DFT results

When Cu3Nb2O8 (space group P-1) (at 300 K) is calculated with r2SCAN, the κ_lat is 7.3 W m⁻¹ K⁻¹, the isotopically pure lattice thermal conductivity is 7.4 W m⁻¹ K⁻¹, the lattice thermal conductivity of a polycrystal with 100 nm grains is 4.9 W m⁻¹ K⁻¹, the lattice contribution to the thermal diffusivity is 2.6 mm²/s, the volumetric heat capacity at constant volume is 2.78 MJ/(m³ K) and the Cv-weighted anharmonic phonon linewidth as % of frequency is 2.3. Experimentally, it has a thermal conductivity of 6.1 W/(m K) (polycrystal, 95% dense, 295 K, xenon flash). When the (100) surface of Hf2NbSi2 (space group P4/mbm) (ending in Nb over Si) is calculated with r2SCAN, the workfunction is 3.66 eV. When Hf2NbSn (space group P4/mmm) is calculated with r2SCAN (remark: metallic, and in good metals electrons carry most of the heat), the bulk/shear modulus ratio is 2.23, the longitudinal sound velocity vL is 4.28 km/s, the speed of sound (transverse waves) is 2.27 km/s, the Debye velocity is 2.53 km/s, the Debye temperature θD is 276 K and the minimum phonon thermal conductivity is 0.66 W m⁻¹ K⁻¹. When the (201) Mg3ZnO4 surface (space group Cmmm) (terminated by Mg3ZnO4 over Mg3ZnO4, from the bulk band edges) is calculated with r2SCAN, the conduction band minimum below the vacuum level is 1.11 eV.